formula, source, unit cell volume
"Sb2S2O9 (P41212, 52 atoms per cell, diffraction)", experimental, "740 Å³, or 14.23 Å³ per atom"